DFT results

Q: What does r²SCAN give for TiTa2Si2N6 in R-3m?
A: The shear modulus of elasticity is 102.6 GPa and the E-modulus is 244 GPa.

Q: What does r²SCAN give for Au3Zn2Al2 in C2/m, no. 12?
A: The shear modulus of elasticity is 27.4 GPa, the E-modulus is 76.1 GPa, the ν is 0.39, the ρ is 10.9 g/cm³, the hydrostatic bulk modulus is 115 GPa and the universal anisotropy index A^U is 4.3.

Q: What does r²SCAN give for TiRh8 in I4/mmm, no. 139?
A: The shear modulus of elasticity is 142 GPa and the E-modulus is 361 GPa.

Q: What does r²SCAN give for Sc4Ru5Ga in P4/mmm, no. 123?
A: The shear modulus of elasticity is 67.7 GPa, the E-modulus is 178 GPa, the ν is 0.32, the ρ is 7.97 g/cm³, the hydrostatic bulk modulus is 161 GPa and the universal anisotropy index A^U is 0.15.

Task: estimate the r²SCAN result for HfMoN in P4/nmm, no. 129.
Answer: shear modulus of elasticity 157 GPa and E-modulus 395 GPa

Q: What does r²SCAN give for Sc3Pd7Si4 in C2/m, no. 12?
A: The shear modulus of elasticity is 58.5 GPa, the E-modulus is 156 GPa, the ν is 0.33, the ρ is 7.44 g/cm³, the hydrostatic bulk modulus is 153 GPa and the universal anisotropy index A^U is 0.32.

Q: What does r²SCAN give for BaAgB9O15 in R3c?
A: The shear modulus of elasticity is 18.7 GPa, the E-modulus is 50.8 GPa, the ν is 0.36, the ρ is 3.04 g/cm³, the hydrostatic bulk modulus is 58.4 GPa and the universal anisotropy index A^U is 3.4.

Experiment gives TbFeO3 (Pnma) a density of 7.66 g/cm³ (orthorhombic perovskite) and a bulk modulus of 181 GPa (orthorhombic perovskite, powder, synchrotron XRD in diamond anvil cell).
Q: What does r2SCAN+U give for TbFeO3 in Pnma, no. 62?
A: The shear modulus of elasticity is 91.0 GPa, the E-modulus is 237 GPa, the ν is 0.30, the ρ is 7.69 g/cm³, the hydrostatic bulk modulus is 196 GPa and the universal anisotropy index A^U is 0.12.

Task: estimate the r2SCAN+U result for CoFeF6 in P-1, no. 2.
Answer: shear modulus of elasticity 29.2 GPa, E-modulus 65.2 GPa, ν 0.11, ρ 3.84 g/cm³, hydrostatic bulk modulus 21.8 GPa and universal anisotropy index A^U 4.6

Q: What does r²SCAN give for La5Sc3 in Cmmm?
A: The shear modulus of elasticity is 17.5 GPa, the E-modulus is 44.5 GPa, the ν is 0.27, the ρ is 5.36 g/cm³, the hydrostatic bulk modulus is 31.8 GPa and the universal anisotropy index A^U is 2.4.

Task: estimate the r2SCAN+U+rVV10 result for Ca2FeO3Br in P4/nmm, no. 129.
Answer: shear modulus of elasticity 37.9 GPa, E-modulus 93.0 GPa, ν 0.23, ρ 4.07 g/cm³, hydrostatic bulk modulus 43.4 GPa and universal anisotropy index A^U 1.8

Q: What does r²SCAN give for V3MnRu4 in Pmmm, no. 47?
A: The shear modulus of elasticity is 104 GPa, the E-modulus is 274 GPa, the ν is 0.32, the ρ is 9.46 g/cm³, the hydrostatic bulk modulus is 247 GPa and the universal anisotropy index A^U is 0.19.

Task: estimate the r2SCAN+U result for Mn2Ti3O8 in C2/m, no. 12.
Answer: shear modulus of elasticity 39.7 GPa, E-modulus 110 GPa, ν 0.38, ρ 4.29 g/cm³, hydrostatic bulk modulus 152 GPa and universal anisotropy index A^U 8.2

Task: estimate the r²SCAN result for BaSrF4 in R-3m.
Answer: shear modulus of elasticity 28.5 GPa, E-modulus 74.9 GPa, ν 0.31, ρ 4.63 g/cm³, hydrostatic bulk modulus 66.8 GPa and universal anisotropy index A^U 0.03

Task: estimate the r²SCAN result for La2ScHfP4 in P2/m, no. 10.
Answer: shear modulus of elasticity 61.5 GPa, E-modulus 153 GPa, ν 0.24, ρ 5.76 g/cm³, hydrostatic bulk modulus 97.8 GPa and universal anisotropy index A^U 0.65

Q: What does r²SCAN give for Nb2Te2Se in C2/m, no. 12?
A: The shear modulus of elasticity is 37.8 GPa, the E-modulus is 90.7 GPa, the ν is 0.20, the ρ is 7.30 g/cm³, the hydrostatic bulk modulus is 38.9 GPa and the universal anisotropy index A^U is 2.2.